First-principles data

Task: estimate the DFT-r2SCAN result for monoclinic Ag₃Ga₇ in C2/m, monoclinic.
Answer: states at the Fermi level 0.31 per eV per atom

Task: estimate the r2SCAN+rVV10 shifted to the HSE06 gap result for triclinic C₁₆H₁₄N₄NiO₆S₄ in P-1, triclinic.
Answer: refractive index at long wavelengths 1.97, electronic permittivity 3.88, refractive index at 589 nm 2.10, birefringence at long wavelengths 0.696, birefringence at 589 nm 0.880 and Abbe number 6.1

Task: estimate the DFT-r2SCAN result for triclinic K₆Be₈O₁₁ in P-1, triclinic.
Answer: electron mass (at 28° from [110]) 0.49 m_e, electron mass (at 16° from [011]) 0.61 m_e and electron mass (at 14° from [1−11]) 0.63 m_e

Q: What does r2SCAN+rVV10 give for cubic Sc₄C₃ (100)/orthorhombic Ag₂BaSnSe₄ (001)?
A: The work of separation is 1.88 J/m², the shortest distance across is 2.24 Å and the interface dipole is -0.761 eV.

Q: What does DFT-PBEsol give for orthorhombic CaAg₂GeO₄ in I222, orthorhombic (on the lattice of SrAg2GeO4)?
A: The density of states within about 0.2 eV of the Fermi level is 0.052 states/eV per atom.

Task: estimate the r2SCAN with HSE06 band edges result for Li on Mg's site in MgTa2O6 in Pbcn (remark: further charges may be stable).
Answer: emission width at 300 K (electron capture at charge 0) 0.74 eV

Q: What does r2SCAN+rVV10 give for tetragonal TiAl₃ (112)/monoclinic HfO₂ (10-1) (remark: this method failed a lab check: work of separation)?
A: The work of separation is 1.32 J/m².

Q: What does DFT-r2SCAN give for Pd5CoCu4Bi2 in Cm?
A: The volume is 15.4 Å³ per atom.

Q: What does BEEF-vdW give for trigonal W₂Ru₇Co in P3m1, trigonal?
A: The magnetic moment is 0.04 μB per atom.

Task: estimate the MS0 result for Mg3HgS4 in P-43m (-0.75% uniaxial strain along [001]).
Answer: volume 23.3 Å³ per atom

Task: estimate the r2SCAN+rVV10 result for tetragonal KSr₂Ni₅Ge₅ in P4/nmm, tetragonal.
Answer: formation energy -0.44 eV per atom

Q: What does DFT-HSE06 give for cubic WAl in Fd-3m, cubic (remark: doubtful: it includes the strain energy of another functional's geometry)?
A: The formation energy is -0.05 eV per atom.

Task: estimate the mBEEF result for antiperovskite Sc₃InN (+1% uniaxial strain along [001]).
Answer: density of states within about 0.2 eV of the Fermi level 0.501 states/eV per atom, energy relative to the unstrained cell 0.900 meV/atom and uniaxial stress, positive in tension 1.963 GPa

Q: What does DFT-r2SCAN give for tetragonal BaMg₂V₂O₈ in I4₁/acd, tetragonal?
A: The rms displacement at 298 K (O, c) is 0.087 Å and the rms displacement at 298 K (O, perpendicular to c) is 0.087 Å.

Q: What does r2SCAN+rVV10 give for P-421c Pd4Se(001) on Fm-3m NaCl(100)?
A: The shortest distance across is 2.54 Å and the interface dipole is 1.25 eV.

Q: What does DFT-r2SCAN give for triclinic Mn₄Pd₇Au in P-1, triclinic?
A: The volume is 15.1 Å³ per atom.

Q: What does r2SCAN+U give for rhombohedral Ba₄LuMn₃O₁₂ in R-3m, rhombohedral?
A: The states at the Fermi level is 0.51 per eV per atom.

Task: estimate the r2SCAN+rVV10 result for monoclinic Cs₃P₂ in C2/c, monoclinic.
Answer: mean Bader basin volume (Cs) 37.8 Å³ and mean Bader basin volume (P) 36.6 Å³

Q: What does r2SCAN+rVV10 give for trigonal Sn₂Ge₂Sb₅ in P-3m1, trigonal (no spin)?
A: The density is 6.50 g/cm³, the cohesive energy is 3.20 eV/atom and the states at Fermi level is 0.281 per eV per atom.

Q: What does DFT-r2SCAN give for trigonal PbNiIO₆ in P312, trigonal (remark: without LO-TO splitting)?
A: The highest zone-center phonon is 693 cm⁻¹.

Task: estimate the WC result for trigonal BaLaCu₂Bi₂ in P-3m1, trigonal (remark: doubtful: it includes the strain energy of another functional's geometry).
Answer: formation energy -0.59 eV per atom

Task: estimate the r2SCAN+rVV10 shifted to the HSE06 gap result for Cs2BaSrBr6 in P21/c.
Answer: onset of direct absorption at 1 per μm 5.91 eV, theoretical onset above band gap 0.05 eV, onset of direct absorption at 10 per μm 6.52 eV, direct absorption at 589 nm 0.00 per μm and efficiency of an ideal solar cell 0.5 μm thick by direct absorption 0.0 %

Task: estimate the r2SCAN+rVV10 result for Pb₁₉.₇O₆₀.₁Si₂₀.₂ glass (remark: a learned potential made the glass; this method failed its lab check; its conductivities tend to be low).
Answer: Allen-Feldman thermal conductivity at 300 K 0.423 W/(m K) and thermal diffusivity at 300 K 0.232 mm²/s

Task: estimate the BEEF-vdW result for matlockite-type barium chlorofluoride.
Answer: isotropic shear modulus 17.6 GPa, isotropic Young's modulus 45.4 GPa, isotropic Poisson's ratio 0.293, elastic constant C11 62.9 GPa, elastic constant C12 19.2 GPa and elastic constant C13 27.9 GPa
In experiments on BaClF (P4/nmm), the C11 is 71.9 GPa (sound velocities), the C12 is 28.2 GPa (sound velocities) and the C13 is 31.9 GPa (sound velocities).

Task: estimate the r2SCAN+SOC result for a neutral Nᵢ center in hexagonal Au₂Cu in P-62m, hexagonal (27-atom cell).
Answer: density of states within about 0.4 eV of the Fermi level 0.305 states/eV per atom

Task: estimate the DFT-r2SCAN result for amorphous In64W20Zn16 oxide (remark: a learned potential made the glass).
Answer: static dielectric constant 18.906

Q: What does r2SCAN+U give for trigonal CrPaZrO₆ in P-31c, trigonal?
A: The site moments (Cr) is 2.55 μB.

Q: What does DFT (LDA) give for the (11-20) surface of CaIrGaAl in R3m (4.3 Å film) (remark: doubtful: it includes the strain energy of another functional's geometry)?
A: The surface energy is 1.29 J/m².

Q: What does r2SCAN with HSE06 band edges give for a Ba_Sn center in Ruddlesden–Popper Ba₃Sn₂O₇ (remark: further charges may be stable)?
A: The transition level below conduction band (+2/+1) is 2.63 eV, the transition level above valence band (-1/-2) is 1.93 eV and the transition level below conduction band (-1/-2) is 1.61 eV.

Q: What does DFT-r2SCAN give for tetragonal TiRh₄Al₅ in P4/mmm, tetragonal (-0.75% biaxial strain in the (001) plane)?
A: The lattice constant a is 2.933 Å, the lattice constant c is 15.95 Å, the density is 7.193 g/cm³, the mean distance to the nearest neighbour is 2.588 Å, the shortest distance from Al to its first shell of neighbours is 2.554 Å and the longest distance from Al to its first shell of neighbours is 3.020 Å.

Q: What does r2SCAN+rVV10, against HSE06's band edges give for a Sb_Te center in orthorhombic GaTeI in Pnma, orthorhombic?
A: The dopant acceptor level above the valence-band top is 0.72 eV and the defect's deepest level, from the nearer band edge is 0.72 eV.

Q: What does DFT-r2SCAN give for cubic K₅(CN₂)₃ in Im-3m, cubic?
A: The width of the clear window above the lowest plasmon is 4.84 eV, the width of the hyperbolic range of photon energy is 0.00 eV, the chroma C* is 4, the lightness L* is 29, the redness a* is -1 and the yellowness b* is -4.